DFT results

compound & symmetry & case & theory & remark & result & observed \\
\hline
Ag1 Pd3 Sc4 & P4/mmm & - & r2SCAN & - & unscreened plasma frequency 5.49 eV; RMS Fermi velocity 5.93 ×10⁵ m/s; ρλ 9.99 ×10⁻¹⁶ Ω m²; smallest principal plasma frequency 4.09 eV; maximum plasma energy ħω_p 6.07 eV; resistivity–mean free path product along the best axis 8.39 ×10⁻¹⁶ Ω m² & - \\
C6 Mo1 Si3 V1 W1 & P3m1 & 1 + 1 superlattice & r2SCAN & - & volumetric mass density 5.931 g cm⁻³; average nearest-neighbor distance 1.917 Å; lattice parameter along the a axis 3.103 Å; c lattice constant 16.35 Å; average distance from Mo to its 4 nearest neighbors 2.042 Å; average distance from W to its 4 nearest neighbors 2.052 Å & - \\
RbKSb2S4 & C2 & - & PBEsol & - & calculated smallest valence-to-conduction band gap at the same k-point 1.599 eV & - \\
1T-HfS$_2$ & P-3m1 & -1.5% uniaxial strain along [11-20] & r2SCAN+D3(BJ) & without LO-TO splitting & ω$_{max}$(Γ) 342 cm^-1 & unstrained HfS2 (P-3m1): highest zone-centre phonon 338 cm⁻¹ (Raman at room temperature) \\